Calculated properties

* Ti4AuAg (space group P4/mmm): PBEsol+DMFT γ 8.016 mJ/(mol K²)
* PdCoO2 delafossite, [1-100] axis strained uniaxially by +1.5%: PBEsol+DMFT γ 1.408 mJ/(mol K²); vs experimental value: unstrained PdCoO2 (R-3m): Sommerfeld coefficient 1.28 mJ/(mol K²)
* cobalt carbodiimide (CoCN2) (space group P63/mmc): PBEsol+DMFT γ 5.528 mJ/(mol K²)
* Co3Ni (space group Pmmn), (100) surface, 11.9 Å film: PBEsol+DMFT γ 94.76 mJ/(mol K²)
* V2ZnN (space group R-3m): PBEsol+DMFT γ 6.800 mJ/(mol K²)
* ScTiGe (space group P4/nmm): PBEsol+DMFT γ 7.422 mJ/(mol K²)
* 1T-niobium disulfide (NbS2), [11-20] axis strained uniaxially by +2%: PBEsol+DMFT γ 5.514 mJ/(mol K²); vs experimental value: unstrained NbS2 (phase not stated): Sommerfeld coefficient 10.71 mJ/(mol K²)
* NbGa (space group Cmcm): PBEsol+DMFT γ 1.288 mJ/(mol K²)